Crystal & Symmetry & Method & Result & measured \\
\hline
tetragonal ThOTe & P4/nmm & hybrid DFT (HSE06) & calculated least direct gap 0.89 eV & optical gap 1.45 eV (at an unstated temperature, by optical absorption, on a single crystal) \\
tetragonal Mn4SiTe2 & I4/mmm & r²SCAN+rVV10 & calculated least direct gap 0.72 eV & - \\
LiCeNF2 & Cmcm & hybrid DFT (HSE06) & calculated least direct gap 2.65 eV & - \\
Ag3Au5S4 & P1 & hybrid DFT (HSE06) & calculated least direct gap 1.12 eV & - \\
BeH(NH2) & I212121 & DFT (r2SCAN) & calculated least direct gap 5.51 eV & - \\
orthorhombic AgCuSe & Cmcm & hybrid DFT (HSE06) & calculated least direct gap 0.69 eV & - \\
rhombohedral TlIO3 & R3m & hybrid DFT (HSE06) & calculated least direct gap 4.08 eV; density 6.46 g/cm³; energy above competing phases -11 meV/atom & density 6.8 g/cm³ (trigonal) \\
orthorhombic Co2CrBr6 & Pnnm & r²SCAN+U+rVV10 & calculated least direct gap 1.05 eV & - \\
rhombohedral Na2Ca(CO3)2 & R-3 & hybrid DFT (HSE06) & calculated least direct gap 6.92 eV & - \\
orthorhombic Mg4NiSiH4 & Pmm2 & hybrid DFT (HSE06) & calculated least direct gap 1.22 eV & - \\
tetragonal ordered K0.5Li0.5F & I-42d & hybrid DFT (HSE06) & calculated least direct gap 8.74 eV & - \\
Cs2MnI4 & Pnma & r²SCAN+U+rVV10 & calculated least direct gap 3.65 eV & - \\